DFT results

Calculations on monoclinic B₄BaO₁₂Sb₂ [C2/c] with r²SCAN yield a hole effective mass mh* at 3° from [100] of 4.6 m0, a hole effective mass along b of 4.8 m0 and a hole effective mass at 3° from the c* axis of 13 m0.
With r²SCAN, we obtain for monoclinic Cu₂NiSn₄ [C2/m] an elastic stiffness constant C11 of 166 GPa, an elastic stiffness constant C12 of 53.0 GPa, an elastic stiffness constant C13 of 51.7 GPa, an elastic stiffness constant C22 of 147 GPa, an elastic stiffness constant C23 of 74.0 GPa and an elastic stiffness constant C33 of 151 GPa.
With r2SCAN+rVV10, we obtain for triclinic C₁₄H₁₄N₄ [P1̄] a hole effective mass at 17° from [110] of 6.3 m0, a hole effective mass at 23° from [11̄1̄] of 8.8 m0 and a hole effective mass at 11° from [101] of 16 m0.
With r²SCAN, we obtain for Ba2ZnSe2F2 [P-4m2] a barium electric field gradient (Vzz) of -3.03 ×10²¹ V/m², an EFG asymmetry (Ba) of 0.16, a Ba quadrupolar coupling constant CQ (absolute value) of 17.3 MHz, a max. NQR freq. (Ba) of 8.68 MHz, a zinc electric field gradient (Vzz) of 1.79 ×10²¹ V/m² and an EFG asymmetry (Zn) of 0.00.
Calculations on Ti3VPt12 [P4/mmm] with r²SCAN yield a net magnetic moment μ of 0.12 μB per atom.
With r2SCAN+rVV10, we obtain for orthorhombic LuMnRbS₃ [Cmcm] a density of states effective mass for electrons of 4.5 m0, an effective density of states in the conduction band at 300 K of 2.4e+20 cm⁻³, a CB1–CB2 separation within the CBM spin channel of 0.04 eV, a hole effective mass mh* of 3.9 m0, a valence band DOS mass of 7.2 m0 and a valence-band effective DOS at 300 K of 4.8e+20 cm⁻³.
Calculations on pyrochlore Eu₂O₇Tc₂ with r²SCAN yield an ε2^inter(0.5 eV) of 9.4, an ε2^inter(0.75 eV) of 4.7, an ε2^inter(1 eV) of 2.4, an ε2^inter(1.25 eV) of 1.1, an ε2^inter(1.5 eV) of 2.3 and an ε2^inter(2 eV) of 1.7.
Calculations on orthorhombic AsCY₃ [Cmcm] with r²SCAN yield a heat of formation of -0.95 eV per atom.
With r2SCAN+U, we obtain for orthorhombic NiO₂Sr [Pmmn] a bulk modulus of 122 GPa.
With r²SCAN, we obtain for orthorhombic LN [Amm2] a niobium electric field gradient (Vzz) of 4.27 ×10²¹ V/m², an EFG asymmetry (Nb) of 0.33, a Nb quadrupolar coupling constant CQ (absolute value) of 33.1 MHz and a max. NQR freq. (Nb) of 5.46 MHz. When LiNbO3 (R3c) is measured, the quadrupole coupling is 22.02 MHz (for Nb, for ⁹³Nb).
With r²SCAN, we obtain for cubic LuN₈Ti₇ [Fm3̄m] a modulus of rigidity of 190 GPa and a Young's modulus E of 464 GPa.
Calculations on cubic B₆Mg₄O₁₃ [I4̄3m] with r2SCAN shifted to the HSE06 gap yield a lowest photon energy with direct absorption coefficient α_dir ≥ 10 μm⁻¹ of 7.65 eV, a coefficient of direct absorption for 589 nm light of 0.00 per μm and an ideal PCE at 0.5 μm absorber thickness (direct transitions only) of 0.0 %.
Calculations on tetragonal F₆Fr₂PdRb [I4/mmm] with r²SCAN yield a density of states effective mass for electrons of 18 m0, an effective density of states in the conduction band at 300 K of 1.8e+21 cm⁻³, a CB1–CB2 separation within the CBM spin channel of 0.50 eV, a valence band DOS mass of 27 m0, a valence-band effective DOS at 300 K of 3.5e+21 cm⁻³ and a splitting between the top valence band and the next same-spin band of 1.15 eV.
Calculations on tetragonal GeTiV [I4/mmm] with r²SCAN (remark: metallic, and in good metals electrons carry most of the heat) yield a ratio of bulk modulus to shear modulus of 2.07, a P-wave velocity VP of 6.13 km/s, a S-wave velocity VS of 3.32 km/s, an average elastic wave velocity vm of 3.71 km/s, a Debye characteristic temperature of 447 K and a minimum lattice contribution to the thermal conductivity of 1.2 W/m·K.
Calculations on Sr2SnO4 [P42/ncm] (at 300 K) with r²SCAN yield a κL ∥ a (within one 100 nm grain) of 2.4 W/m·K, a lattice thermal conductivity along the b axis within a single 100 nm grain of 2.4 W/m·K and a c-axis lattice thermal conductivity of a single 100 nm grain of 1.5 W/m·K.
Calculations on tetragonal BaGaMgPt₂ [I4̄m2] with r²SCAN yield an average Bader charge of Ba of 1.28 e, an average Bader charge of Mg of 1.56 e, an average Bader charge of Pt of -1.59 e and an average Bader charge of Ga of 0.35 e.
Calculations on hexagonal CuHfSn [P6̄m2] with HSE yield a cell volume per atom of 18.5 Å3/atom.
With r2SCAN+U, we obtain for a random substitutional alloy of LuNiₓCr₁₋ₓO₃ (x = 0.25) [Pnma] a heat of formation of -3.02 eV per atom.
With r2SCAN+U, we obtain for Tl2Co3RuF12 [C2/m] a net magnetic moment μ of 0.06 μB per atom.
With r2SCAN+U, we obtain for LaLuV2O6 [Pmn21] a heat of formation of -3.24 eV per atom.
Calculations on triclinic C₁₈H₂₀N₄O₈ [P1̄] with r2SCAN+rVV10 yield a modulus of rigidity of 6.3 GPa, a Young's modulus E of 16.6 GPa, a Poisson coefficient of 0.31, a density of 1.57 g/cm³, a bulk modulus B of 13.3 GPa and a universal anisotropic index of 2.6.
Calculations on the aluminum (100)/YMg (100) interface with r2SCAN+rVV10 yield an interface separation energy of 2.32 J m⁻², a shortest interfacial contact distance of 2.83 Å and a work function of the film minus that of the substrate of 1.36 eV.
Calculations on cubic Ba₂O₆SnZr [Fm3̄m] with LDA (remark: doubtful: the cell and its end members may not have kept one structure) yield an alloy formation enthalpy from the Pm3̄m parent compounds BaSnO₃ and BaZrO₃ of -30.37 meV atom⁻¹.
Calculations on rhombohedral yttrium carbodiimide [R3̄c] (at T = 300 K) with r²SCAN yield an isochoric heat capacity per unit volume of 1.68 MJ/(m³ K).
With r²SCAN, we obtain for Ba3Mn2IrO9 [R-3m] an energy above the hull (EAH) of 29 meV atom⁻¹, an atomization energy per atom of 5.34 eV per atom, a density of 7.14 g/cm³ and a spin-orbit-corrected formation energy per atom of -2.335 eV per atom.
With r²SCAN, we obtain for monoclinic Ca₃Cu₄Si₂ [C2/m] an elastic stiffness constant C11 of 89.9 GPa, an elastic stiffness constant C12 of 37.3 GPa, an elastic stiffness constant C13 of 36.4 GPa, an elastic stiffness constant C22 of 128 GPa, an elastic stiffness constant C23 of 44.1 GPa and an elastic stiffness constant C33 of 88.5 GPa.
With SevenNet-l3i5 (machine-learned potential), we obtain for hexagonal GePd₂ (+1.8% shear, axes [0001] and [112̄0]) a softest optical mode frequency at q = 0 (negative if unstable) of 37.01 cm^-1.
Calculations on Sb-121 Mossbauer data on tetragonal CaSbSn [P4/nmm] with r2SCAN+rVV10 yield a Sb isomer shift relative to InSb of 0.62 mm/s, an electric quadrupole interaction parameter eQV_zz for antimony of -11.64 mm/s, an antimony electric field gradient (Vzz) of 26.6 ×10²¹ V/m² and an EFG asymmetry (Sb) of 0.00.
With r²SCAN, we obtain for As substituting for Si in HfRh4Zn2Si [P4/mmm] (1 in 4) a lattice parameter a of 4.169 Å, a unit cell dimension c of 6.458 Å, a mean distance between the dopant and its 8 nearest neighbours of 2.566 Å and a per-atom volume change ΔV/V0 of 0.828 %.
Calculations on Zr2IrAs [P21/m] with r²SCAN yield a modulus of rigidity of 71.3 GPa, a Young's modulus E of 185 GPa, a Poisson coefficient of 0.30, a density of 9.75 g/cm³, a bulk modulus B of 148 GPa and a universal anisotropic index of 0.35.
Calculations on C12H15Cl2O4P [P21] with r2SCAN+rVV10 yield an energy above the hull (EAH) of 179 meV atom⁻¹, an atomization energy per atom of 4.65 eV per atom and a density of 1.56 g/cm³.
Calculations on Pb10ZnCr6Si2O32F2 [P-1] with r²SCAN yield an average Bader charge of Pb of 1.53 e, an average Bader charge of Zn of 1.47 e, an average Bader charge of Cr of 2.17 e, an average Bader charge of Si of 3.30 e, an average Bader charge of O of -1.09 e and an average Bader charge of F of -0.76 e.